Calculated properties

At the optB88-vdW level, fluorite-type SrCl2 [Fm-3m] (at 1.5 GPa) shows a theoretical band gap of 5.2 eV. When SrCl2 (Fm-3m) at ambient pressure is measured, the band gap is 7.5 eV (Cl K and L2).

According to HSE, spinel MgSc2Se4 has a theoretical band gap of 2.0 eV. Measurements on it find an optical gap of 2.3 eV (a weak edge, below a stronger one near 2.8 eV, at 295 K, from a Tauc plot of absorption, on a powder).

According to HSE, Bi2CdO6 [No. 162] has a theoretical band gap of 1.4 eV.

At the GGA-PBE level, Ni2PtSi4Ti [No. 6] (under 10 GPa) shows a theoretical band gap of 0.0 eV.

At the an optimally tuned hybrid with spin-orbit coupling level, HgIBr [Pmmn] shows a theoretical band gap of 2.7 eV. In the lab, HgIBr (alloy, Cmc21) shows a band gap of 2.7 eV (approximate absorption edge from UV-vis diffuse reflectance).

At the r2SCAN+U level, B2Co3O6 [No. 161] shows a theoretical band gap of 3.6 eV.

At the HSE level, AuPSe4 [No. 132] shows a theoretical band gap of 1.0 eV.

According to HSE, CaN2Ti [No. 59] has a theoretical band gap of 1.8 eV.

At the GGA-PBEsol level, As2CCa6Te [No. 123] shows a theoretical band gap of 0.0 eV.

According to r²SCAN, BiXeBr3 [Cmc21] has a theoretical band gap of 2.2 eV.

At the r²SCAN level, Cr3OsO8 [Pmmm] shows a theoretical band gap of 0.0 eV.

At the HSE level, CaF3Li [No. 161] shows a theoretical band gap of 9.7 eV.